Calculated properties

formula & space group & case & expt. & method & remark & result \\
\hline
HfTiSi₂ & P4/mmm, no. 123 & - & - & PET-OMat-S (machine-learned potential) & - & enthalpy of formation -0.46 eV per atom \\
NaMnO2 & P21/c & - & - & r2SCAN+U+rVV10 & - & calculated band-gap energy 1.32 eV \\
Cs2SnBr4Cl2 & I4/mmm & - & - & PET-OMat-S (machine-learned potential) & - & polycrystalline transverse sound velocity 1.027 km/s; Debye temperature from elastic constants 101.2 K \\
YRhSi₃ & I4mm, no. 107 & - & - & isotropic Eliashberg theory in r2SCAN & - & r2SCAN-based critical temperature within the isotropic Migdal–Eliashberg formalism 1.4 K \\
Si₆Ge₅Sn & P3m1, no. 156 & neutral Ge vacancy (site 1 of 5), relative to the pure elements, supercell of 36 atoms & - & PBE & doubtful & ΔE_f 2.72 eV \\
CsLiWO4 & I-4 & - & - & HSE06 & - & calculated band-gap energy 6.30 eV \\
BiZnO2I & P4mm & - & - & r2SCAN+rVV10 & - & D_calc 7.08 g/cm3; decomposition energy ΔE_d (compound minus competing phases) 72 meV atom⁻¹; E_coh 3.53 eV per atom \\
B1 zirconium carbide & - & at a pressure of 4 GPa & ZrC (Fm-3m) at ambient pressure: resistivity = 42 μΩ cm (298 K) & r²SCAN & - & intrinsic resistivity at 300 K 16.9 micro-ohm cm \\
wurtzite zinc oxide & P6₃mc, no. 186 & - & - & an optimally tuned hybrid (PBE-based) & - & tuned short-range exact-exchange admixture 26.9 %; position variance ⟨r²⟩ − ⟨r⟩² of the tuning Wannier function 0.99 Å² \\
NbCu & P6₃/mmc, no. 194 & - & - & PET-OMAD-S (machine-learned potential) & - & lowest optical phonon frequency at Γ (imaginary shown as negative) 157.1 cm⁻¹ \\
TiRuNiSi₂ & I4̄m2, no. 119 & - & - & PBEsol & - & C33 341.3 GPa; C44 61.27 GPa; polycrystalline Poisson's ratio ν (Hill average) 0.326; polycrystalline longitudinal sound velocity 6.753 km/s; polycrystalline transverse sound velocity 3.433 km/s; Debye temperature from elastic constants 478.7 K \\
zincblende zinc selenide & - & under biaxial strain of +1% in the (001) plane & unstrained ZnSe (F-43m): volume = 22.76 Å³/atom (diffraction) & PET-OMat-S+D3(BJ) (machine-learned potential) & - & mean atomic volume 22.8 Å³/atom \\
Ba₂BeH₆ & I4̄2m, no. 121 & - & - & r²SCAN & - & enthalpy of formation -0.44 eV per atom \\
H₄SeO₃I₂ & P1, no. 1 & - & - & r2SCAN+D4 & - & D_calc 3.42 g/cm3; decomposition energy ΔE_d (compound minus competing phases) 80 meV atom⁻¹ \\
PbSnSe₂ & R3m, no. 160 & - & - & r2SCAN+rVV10 & - & magnetic moment 0.00 Bohr magnetons per atom \\
Li₂CrO₃ & R3m, no. 160 & - & - & r2SCAN+U & - & maximum local magnetic moment 2.44 μ_B; J_s 0.00 T; energy advantage of parallel spin alignment over the best alternative arrangement -25 meV per magnetic atom \\
KMg2InCl6 & P21/m & - & - & HSE06+D3 & - & magnetic moment 0.00 Bohr magnetons per atom \\
RbMnCl₄ & R3̄, no. 148 & - & - & PBE & - & mean atomic volume 29.9 Å³/atom \\
Mo₂AsP & P6̄m2, no. 187 & at the lattice parameters of Ta₂AsP & - & PBEsol & - & mean nearest-neighbor separation 2.532 Å; average nearest-neighbor distance at the 6-coordinate Mo site 2.561 Å \\
FeOCl-type zirconium nitride chloride & - & - & - & r2SCAN+D4 & or more & effective electron mass m_n* in the direction of largest mass 50 m_e; largest principal effective mass of holes 50 m_e \\
AlB2-type zirconium diboride & - & - & volume = 10.18 Å³/atom (diffraction) & PBEsol & - & mean atomic volume 10.1 Å³/atom \\
CsSmCdSe₃ & Cmcm, no. 63 & - & band gap = 2.45 eV (single crystal, (001) face) & HSE06 & 4f levels left out & calculated direct gap E_g^dir 3.03 eV \\
NbVC2 & R-3m & no spin & - & r²SCAN & - & D_calc 6.89 g/cm3; E_coh 7.12 eV per atom; DOS at the Fermi level 0.404 per eV per atom \\
SiRuGe & P4/nmm, no. 129 & - & - & r²SCAN & - & lowest optical phonon frequency at Γ (imaginary shown as negative) 116.5 cm⁻¹ \\
NdRh₂As₂ & P4/nmm, no. 129 & - & - & r²SCAN & - & enthalpy of formation -1.03 eV per atom \\
Zr₂Ni₂InSb & I4̄2d, no. 122 & - & - & PBE & - & D_calc 7.67 g/cm3; E_coh 5.12 eV per atom \\
Cs4BaMnTe4 & I-4 & - & - & PBE & - & magnetic moment 0.00 Bohr magnetons per atom \\
anatase-type ZrO2 & I41/amd & - & - & r²SCAN & - & magnetic moment 0.00 Bohr magnetons per atom \\
ThTiGeO₆ & Cm, no. 8 & - & - & HSE06 & - & calculated direct gap E_g^dir 5.07 eV \\
rubidium tin bromide & Pnma, no. 62 & - & - & r2SCAN+rVV10, averaged at 300 K & - & mean hole effective mass m_h* 0.19 m_e \\
Sn₂Pb₅Si & R3m, no. 160 & - & - & rVV10 & - & DOS within ~0.2 eV of E_F 0.247 states/eV per atom \\
Pt₂Pb₃ & P3̄m1, no. 164 & (011̄2) slab & - & r2SCAN+rVV10 & - & surface formation energy 0.50 J m⁻² \\